Calculated properties

With DFT (r2SCAN), we obtain for Y4BiSe2 (space group Cmcm) an incompressibility of 71 GPa. Calculations on Na2Mg(SO4)2 (space group P-3) with DFT (r2SCAN) yield an incompressibility of 53 GPa. Calculations on ordered In0.75Ga0.25P0.5Sb0.5 (space group P3m1) with DFT (PBEsol) yield an incompressibility of 54 GPa. Experimentally, Cr2AlC (P63/mmc) has a bulk modulus of 138 GPa (polycrystal, ultrasonic speeds of sound). With rev-vdW-DF2, we obtain for 211 MAX phase Cr2AlC an incompressibility of 181 GPa. With DFT (r2SCAN), we obtain for Pt2TiAl (space group Pmmm) an incompressibility of 204 GPa. Calculations on MgTe (space group R-3m) with rev-vdW-DF2 yield an incompressibility of 19 GPa. Calculations on CuCd2AlSe4 (space group Cm) with DFT (r2SCAN) yield an incompressibility of 53 GPa. With r²SCAN+rVV10, we obtain for C10H8CdN6S2 (space group Cmce) an incompressibility of 15 GPa. With r²SCAN+rVV10, we obtain for C9H11Cu2N15 (space group P-1) an incompressibility of 20 GPa. With DFT (r2SCAN), we obtain for RuSi2 (space group Cmce) an incompressibility of 201 GPa. With DFT (r2SCAN), we obtain for Sc3Ni6Zn2 (space group Im-3m) an incompressibility of 124 GPa. With r²SCAN+rVV10, we obtain for Li2W4O8I3Br7 (space group P-1) an incompressibility of 37 GPa. Calculations on Ba3Ge2P4 (space group C2/c) with r²SCAN+rVV10 yield an incompressibility of 45 GPa. With r²SCAN+rVV10, we obtain for C12H28N4O2P2 (space group P-1) an incompressibility of 11 GPa. Calculations on Ta2V3CN4 (space group P3m1) with MACE-MPA-0 (machine-learned potential) yield an incompressibility of 310 GPa. Calculations on Zr4GeC2S (space group P-6m2) with DFT (PBEsol) yield an incompressibility of 166 GPa. Calculations on Ho2Ti3Si4 (space group P41212) with DFT (r2SCAN) yield an incompressibility of 121 GPa. Calculations on MgCuAl2 (space group Cmcm) with DFT (r2SCAN) yield an incompressibility of 87 GPa. With r²SCAN+rVV10, we obtain for C5H10N2O2 (space group P21/c) an incompressibility of 15 GPa. With DFT (PBEsol), we obtain for AgZnInSeS2 (space group P1) (remark: doubtful: it relaxed to a cell whose proportions differ from the given one's by over 8%) an incompressibility of 63 GPa. Calculations on Be2Si2PSb3 (space group C2) with DFT (PBEsol) yield an incompressibility of 69 GPa. Calculations on Eu2PtCuAl4 (space group Amm2) with DFT (PBEsol) yield an incompressibility of 66 GPa. With DFT (PBEsol), we obtain for WBC (space group P2/c) (superlattice period 2 + 2) an incompressibility of 360 GPa. With r²SCAN+rVV10, we obtain for Ba2MgS3 (space group Pnma) an incompressibility of 47 GPa. Calculations on Y2Zn16In (space group R3m) with DFT (r2SCAN) yield an incompressibility of 93 GPa. With DFT (r2SCAN), we obtain for ZrCoAl (space group Pnma) an incompressibility of 148 GPa. Calculations on CsBePO4 (space group Pnma) with DFT (r2SCAN) yield an incompressibility of 74 GPa. Calculations on Mg2As2O5 (space group P-1) with DFT (r2SCAN) yield an incompressibility of 55 GPa. Calculations on CdIn2GeSb4 (space group I-42m) with SG4 yield an incompressibility of 45 GPa. With DFT (r2SCAN), we obtain for B2 YbRh an incompressibility of 109 GPa. Calculations on La2Pd2Au3 (space group C2/m) with DFT (r2SCAN) yield an incompressibility of 101 GPa. Calculations on MnCr2TaO8 (space group Cmmm) with r²SCAN+U yield an incompressibility of 229 GPa.